Calculated properties

Ag2 Al1 In1 Sc4 (R-3m, rhombohedral)
functional: hybrid DFT (HSE06)
density of states within about 0.2 eV of the Fermi level: 0.431 states/eV per atom

BaBr2·2H2O (C2/c, monoclinic)
functional: hybrid DFT (HSE06)
electronic permittivity: 2.96
refractive index: 1.72
birefringence: 0.033
reflectance below the gap: 0.070
electronic polarisability: 13.6 Å³ per formula unit
expt.: refractive index = 1.7266 (monoclinic)

8H-carborundum, C vacancy, site 2b at 1/3 2/3 0.22
functional: hybrid DFT (HSE06)
transition level above valence band (+2/+1): 1.68 eV
transition level below conduction band (+2/+1): 0.97 eV
transition level above valence band (+1/0): 1.78 eV
transition level below conduction band (+1/0): 0.87 eV

BaMn2(PO4)2 (R-3), at 300 K
functional: r²SCAN+U
lattice thermal conductivity within one 100 nm grain (a): 2.3 W/(m K)
lattice thermal conductivity within one 100 nm grain (b): 2.3 W/(m K)
lattice thermal conductivity within one 100 nm grain (c): 1.1 W/(m K)

Ca2 Hf1 S4 (Cmmm, orthorhombic)
functional: DFT (r2SCAN)
energy above hull: 4 meV/atom
cohesive energy: 5.37 eV/atom
density: 3.69 g/cm³
formation energy with spin-orbit coupling: -2.180 eV/atom

Ge/Si interface grown on Si0.125Ge0.875(001)
functional: HSE06 with spin–orbit coupling
electron barrier from the first layer into the second: -0.748 eV
hole barrier from the first layer into the second: 0.588 eV
calculated first layer's gap: 0.707 eV
calculated second layer's gap: 0.548 eV
expt.: the interface of Si with Ge: conduction band offset = 0.12 eV (Si's edge is the higher, 298 K, n-n heterojunction, Ge grown on cleaved Si, capacitance-voltage), valence band offset = 0.21 eV (in size, 298 K, n-Ge on p-Si heterojunction, capacitance-voltage)

La4 Pd3 Sb8 (P-4m2, tetragonal)
functional: r²SCAN+rVV10
permittivity at 633 nm (ε1): -1.9
permittivity at 633 nm (ε2): 9.3

Pd1 Sb1 Sr1 (P-6m2, hexagonal), +1% uniaxial strain along [1-100]
functional: DFT-PBEsol
calculated band gap: 0.0 eV

C2 Co1 Lu1 (Amm2, orthorhombic)
functional: r²SCAN+D4
energy of formation: -0.4 eV per atom

Co1 Cu8 Pt4 Ru1 (P2/m, monoclinic)
functional: MACE-MPA-0 (machine-learned potential)
bulk modulus: 183 GPa

antimony telluride iodide (C2/m, monoclinic)
functional: r²SCAN+D3
energy of formation: -0.3 eV per atom
expt.: formation enthalpy = -55.9 kJ/mol (at 298 K, by electromotive force measurements)

Cl1 Ho1 O3 Te1 (Pnma, orthorhombic)
functional: DFT (r2SCAN)
remark: 4f levels left out
energy above hull: 0.0 meV/atom
density: 5.40 g/cm³
formation energy with spin-orbit coupling: -2.352 eV/atom

Mg1 Ta1 Zn2 (Fm-3m, cubic)
functional: HSE12
density of states within about 0.2 eV of the Fermi level: 0.659 states/eV per atom
mean Fermi velocity: 4.293 10⁵ m/s
shear modulus (Hill average): 24.43 GPa
Young's modulus (Hill average): 67.97 GPa
elastic constant C11: 108.9 GPa
elastic constant C12: 101.8 GPa

Cd1 S1 Se1 Zn1 (P3m1, trigonal)
functional: DFT (r2SCAN)
electrons per atom (filled shells, Cd 4d): 10
band centre from the valence band top (filled shells, Cd 4d): -8.09 eV
electrons per atom (filled shells, Zn 3d): 10
band centre from the valence band top (filled shells, Zn 3d): -6.68 eV
electrons per atom (filled shells, Se 4p): 5.2
band centre from the valence band top (filled shells, Se 4p): -2.21 eV

As3 La2 P1 Rh4 (P-4m2, tetragonal)
functional: DFT (r2SCAN)
field gradient Vzz (La): -2.19 ×10²¹ V/m²
field gradient's asymmetry (La): 0.02
quadrupole coupling size (La): 10.9 MHz
highest NQR line (La): 2.34 MHz
field gradient Vzz (P): -3.38 ×10²¹ V/m²
field gradient's asymmetry (P): 0.00

Li2ZrSn3S6 (C2/m)
functional: r²SCAN shifted to the HSE06 gap
calculated onset above band gap: 0.60 eV
onset of direct absorption at 10 per μm: 2.20 eV
direct absorption at 589 nm: 5.8 per μm
efficiency of an ideal solar cell 0.5 μm thick by direct absorption: 16.7 %

lithium carbodiimide (I4/mmm, tetragonal), self-trapped electron
functional: DFT (r2SCAN)
remark: no self-trapped carrier was found
trapping energy: 0.00 eV

As1 Mn1 Ni1 (Pnma, orthorhombic)
functional: DFT (r2SCAN)
shear modulus: 40 GPa
Young's modulus: 108 GPa

iridium diboride (Pmmn, orthorhombic), (110)-oriented surface
functional: RPBE
adsorption energy of O by RPBE: 0.23 eV
adsorption energy of CO by RPBE: -1.14 eV
adsorption energy of O less that of CO by RPBE: 1.38 eV

Cs2 K2 O6 Rb1 Re1 (C2/m, monoclinic)
functional: DFT (r2SCAN)
electron mass (at 11° from [101]): 0.83 m_e
electron mass (along b): 1.0 m_e
electron mass (at 14° from [10−1]): 1.2 m_e

Ca3Ni4Ge2 (C2/m)
functional: DFT (r2SCAN)
states at the Fermi level: 0.50 per eV per atom

Co1 F6 Ra2 (I4/mmm, tetragonal)
functional: r²SCAN+U
electron density of states mass: 34 m_e
effective density of conduction states at 300 K: 5e+21 per cm³
distance to the next conduction band of its spin: 0.84 eV
hole mass: 37 m_e
hole density of states mass: 16 m_e
effective density of valence states at 300 K: 1.6e+21 per cm³

Br2 H2 I3 In1 (P1, triclinic)
functional: MACE-MPA-0+D3(BJ) (machine-learned potential)
bulk modulus: 6 GPa

Cu1 Ge1 Hf4 N2 (P-6m2, hexagonal)
functional: MACE-MPA-0 (machine-learned potential)
elastic constant C44: 60.33 GPa
Poisson's ratio (Hill average): 0.327
longitudinal speed of sound in a polycrystal: 4.327 km/s
transverse speed of sound in a polycrystal: 2.192 km/s
elastic Debye temperature: 295.3 K